| compound | symmetry | system | theory | remark | result | experimental value |
|---|---|---|---|---|---|---|
| triclinic MgMo3S4 | P-1, triclinic | - | r2SCAN+rVV10 | - | total magnetic moment per atom 0.00 μB/atom | - |
| rhombohedral AlAsO3 | R-3, rhombohedral | - | HSE06 | - | calculated Eg^dir 5.73 eV | - |
| PPbF7 | P-1 | - | GW (G0W0 from PBEsol) | - | calculated energy band gap 8.49 eV | - |
| BaS(100)/BaO(100) interface | - | - | r2SCAN+rVV10 with HSE06 band edges | - | barrier height for holes going from BaS to BaO 0.0564 eV; barrier height for electrons going from BaO to BaS -0.105 eV | - |
| cubic SrAgRhH6 | F-43m, cubic | lattice fixed to that of CaAgRhH6 | HSE06+BSE | - | index of refraction at 589 nm (excitons included) 2.476 | - |
| Pb2Ac2O7 | Imma | - | r2SCAN+rVV10 | - | V/N 15.8 A^3/atom | - |
| triclinic CoCrV4O12 | P1, triclinic | - | r2SCAN+U | - | average volume of cobalt atoms by Bader partitioning 9.4 Å^3; average volume of chromium atoms by Bader partitioning 7.8 Å^3; average volume of vanadium atoms by Bader partitioning 7.6 Å^3; average volume of oxygen atoms by Bader partitioning 15.5 Å^3 | - |
| BaSrSn | P4/nmm | - | optB88-vdW | doubtful: the gap is so narrow that the bands may be crossed or inverted | calculated energy band gap 0.05 eV | - |
| La2ScRhO6 | P21/c | at 600 K | r²SCAN | - | κL,a 2.6 W/mK; lattice contribution to the b-axis thermal conductivity 2.4 W/mK; c-axis lattice thermal conductivity 2.6 W/mK | - |
| rhombohedral UOF4 | R3m, rhombohedral | - | HSE06 | - | ion-clamped dielectric constant 2.39; refr. index 1.54; birefringence 0.017; sub-gap reflectivity R 0.046; electronic polarizability volume 7.35 Å³ per formula unit | - |
| tetragonal LaCrAsO | P4/nmm, tetragonal | - | r²SCAN | - | V/N 18.9 A^3/atom | volume 18.34 Å³/atom (300 K, diffraction) |
| orthorhombic BaSrMgAsP | Cmc21, orthorhombic | - | HSE06 + SOC | - | a-axis electrical conductivity per relaxation time σ/τ of the undoped material at 900 K 0.00099 ×10¹⁸ per Ω m s; relaxation-time-normalized electrical conductivity of the undoped crystal parallel to the b axis at 900 K 0.00021 ×10¹⁸ per Ω m s; intrinsic σ/τ along c at 900 K 0.00037 ×10¹⁸ per Ω m s | - |
| cubic CrMnIrSi | F-43m, cubic | - | r²SCAN | - | CIE 1976 lightness 75; color coordinate a* -2; b* 0.00; chroma C* 2 | - |
| rhombohedral Ba3Lu4O9 | R3, rhombohedral | under biaxial strain of +2.4% in the (10-10) plane | PBEsol | - | lowest zone-center optical phonon frequency (negative if imaginary) 38.83 cm-1; mean electronic dielectric constant ε∞ 4.358; polarization-averaged long-wavelength refractive index 2.088 | - |
| In4S2Se3Te | - | neutral vacant Se site (Va_Se) (site 2 of 3) in a sheet, supercell of 20 atoms | HLE16 | doubtful | electron affinity χ 6.59 eV | - |
| CoPt | Cm | - | r²SCAN | - | cobalt 3d occupation number per atom 7.6; band center ε_3d − EF of occupied Co states -2.85 eV; platinum 5d occupation number per atom 9.0; band center ε_5d − EF of occupied Pt states -3.91 eV | - |